Task: estimate the r2SCAN with HSE06 band edges result for MoIr on 6H-SiC(0001) (remark: this method failed its lab check).
Answer: Schottky barrier height for electrons 0.81 eV and Schottky barrier height for holes 2.10 eV

Task: estimate the r2SCAN+U shifted to the HSE06 gap result for monoclinic Ca1 La1 O6 V2 (Pm, No. 6).
Answer: computed absorption onset energy minus bandgap 0.19 eV, direct absorption onset at α = 10 μm⁻¹ 1.82 eV and ideal solar cell efficiency for a 0.5 μm thick absorber with direct absorption only 23.8 %

Q: What does DFT-r2SCAN give for BaAl4 (I4/mmm)?
A: The bulk elastic modulus is 54 GPa.

Q: What does HSE06+D3(BJ) give for monoclinic F1 I2 K1 Sn1 (P2_1/m, No. 11) (+3% (001) biaxial strain, out-of-plane dimension fixed)?
A: The minimum optical phonon frequency ω_min at the Γ point (imaginary modes negative) is 35.19 cm⁻¹.

Task: estimate the DFT-PBEsol result for the scheelite-type ScVO4 (101) surface (I4_1/a, No. 88) (4.4 Å slab).
Answer: CBM depth below vacuum 4.15 eV

Q: What does DFT-HSE06 give for orthorhombic Ba1 Ga1 N1 O1 (Pca2_1, No. 29)?
A: The computed direct gap E_g^dir is 3.06 eV and the computed band gap with SOC is 3.05 eV.

Task: estimate the r2SCAN+rVV10 result for trigonal Cl6 Cs1 Li1 Os1 (P312, No. 149).
Answer: E_hull 70 meV/atom, cohesive energy 3.47 eV atom⁻¹, volumetric mass density 3.38 g/cm3 and heat of formation with spin-orbit effects included -1.379 eV atom⁻¹

Task: estimate the DFT-r2SCAN result for orthorhombic Ni3 S8 Ta2 (Pbam, No. 55).
Answer: energy spacing of the two uppermost valence bands 0.00 eV

Q: What does DFT-HSE06 give for monoclinic Au1 La2 Rh2 (P2/m, No. 10)?
A: The computed bandgap is 0.00 eV.

Task: estimate the r2SCAN+rVV10 result for KAs(001) [P2_12_12_1] with a BaMoO3(100) [Pm-3m] overlayer (remark: this method failed a lab check: work of separation).
Answer: interface separation energy 1.27 J/m^2

Task: estimate the DFT-r2SCAN result for monoclinic F6 Mg1 Sn2 (P2_1/c, No. 14).
Answer: conduction-band effective mass 1.20 m₀

Task: estimate the rVV10 result for trigonal Hf1 Sn1 Te6 Zr1 (P312, No. 149).
Answer: minimum optical phonon frequency ω_min at the Γ point (imaginary modes negative) 33.02 cm⁻¹

Q: What does DFT-r2SCAN give for rhombohedral La1 Ni1 Pt2 (R-3m, No. 166)?
A: The resistivity × MFP, worst axis is 21.0 ×10⁻¹⁶ Ω m² and the spin polarization of the current is 5 %.

Task: estimate the DFT-r2SCAN result for TiFeAl2 (F-43m) (at 600 K).
Answer: third-order force as a percentage of the second-order force for classical thermal displacements 18, percentage contribution of four-phonon processes to the scattering of heat-carrying phonons 8 and off-diagonal contribution to lattice thermal conductivity in percent 6

Task: estimate the DFT-r2SCAN result for orthorhombic In1 O4 Sb1 (Cmmm, No. 65) (for T = 300 K).
Answer: cutoff frequency for 50% of the phonon heat transport 99 cm⁻¹ and cutoff frequency for 90% of the phonon heat transport 227 cm⁻¹

Task: estimate the r2SCAN+rVV10 result for K4Pu3SbTe8 (R-3m).
Answer: E_form -1.25 eV atom⁻¹

Task: estimate the DFT-HSE06 result for holes in TbAuGe (P63mc).
Answer: thermoelectric power (TEP) at 900 K with doping of 1e+18 per cubic centimetre -19 μV K⁻¹, thermoelectric power (TEP) at 900 K with doping of 1e+19 per cubic centimetre -18 μV K⁻¹ and thermoelectric power (TEP) at 900 K with doping of 1e+20 per cubic centimetre -5 μV K⁻¹

Task: estimate the DFT-r2SCAN result for orthorhombic O1 Ti3 (Cmmm, No. 65).
Answer: volume 13.3 Å³ per atom
Experimentally, O1 Ti3 (P-31c) has a volume of 13.72 Å³/atom (diffraction).

Q: What does r2SCAN+rVV10 give for trigonal At6 Li2 U1 (P-31m, No. 162)?
A: The average Bader volume of Li is 4.3 Å^3, the average Bader volume of U is 22.9 Å^3 and the average Bader volume of At is 53.0 Å^3.

Task: estimate the DFT (LDA) result for Pt3Ag5 (R-3m) (remark: doubtful).
Answer: D(E) averaged from about 0.2 eV below to about 0.2 eV above E_F 0.372 states/eV per atom

Task: estimate the DFT-r2SCAN result for rhombohedral Cd1 Mg3 S3 Se1 (R3m, No. 160).
Answer: minimum optical phonon frequency ω_min at the Γ point (imaginary modes negative) 40.01 cm⁻¹

Task: estimate the PET-OMat-S+D3(BJ) (machine-learned potential) result for rhombohedral Pt1 S8 Ti3 (R-3m, No. 166).
Answer: C44 0.97 GPa and Poisson's ratio (Hill) 0.340

Task: estimate the rVV10 result for rhombohedral Al1 Se1 (R-3m, No. 166).
Answer: computed minimum vertical band gap 1.399 eV

Task: estimate the DFT-r2SCAN result for orthorhombic Au2 Cu1 Ga2 (Cmc2_1, No. 36).
Answer: Fermi-level density of states 0.24 per eV per atom

Task: estimate the DFT-r2SCAN result for monoclinic Ba8 P1 Sn2 (C2/m, No. 12).
Answer: DOS at the Fermi level (SOC included) 0.39 per eV per atom

Q: What does DFT-PBEsol give for Hg5SSe4 (I-4)?
A: The minimum optical phonon frequency ω_min at the Γ point (imaginary modes negative) is 23.32 cm⁻¹, the average lattice thermal conductivity at 300 K is 0.975 W m-1 K-1, the phonon thermal conductivity κ_ph in the plane normal to c at 300 K is 0.977 W m-1 K-1, the κ_L along the c axis at 300 K is 0.970 W m-1 K-1 and the mean κ_lat of the monoisotopic crystal at T = 300 K is 0.976 W m-1 K-1.

Task: estimate the DFT-HSE06 result for triclinic Ag3 F8 Na2 (P-1, No. 2).
Answer: computed bandgap 2.72 eV

Task: estimate the r2SCAN+rVV10 result for triclinic C8H6ClNO4 (P-1, No. 2).
Answer: conduction-band effective mass 5.50 m₀

Task: estimate the r2SCAN+rVV10 result for monoclinic At2 Cl3 Tl5 (C2/m, No. 12).
Answer: average Bader volume of Tl 32.6 Å^3, average Bader volume of At 53.1 Å^3 and average Bader volume of Cl 32.8 Å^3

Q: What does DFT-r2SCAN give for Li4PbRhO6 (C2)?
A: The magnetic moment at the Rh site is 0.54 μB.

Q: What does DFT-r2SCAN give for rhombohedral O3 Sr1 Ti1 (R-3, No. 148)?
A: The conduction-band effective mass is 6.10 m₀.
Measurements on O3 Sr1 Ti1 (Pm-3m) find an electron mass of 1.8 mₑ (roughly, a density-of-states mass, at light doping, below 9 K, from the electronic specific heat, on Nb-doped single crystals).

Task: estimate the DFT-r2SCAN result for Mg4In3Bi (Pmma).
Answer: E_form -0.09 eV atom⁻¹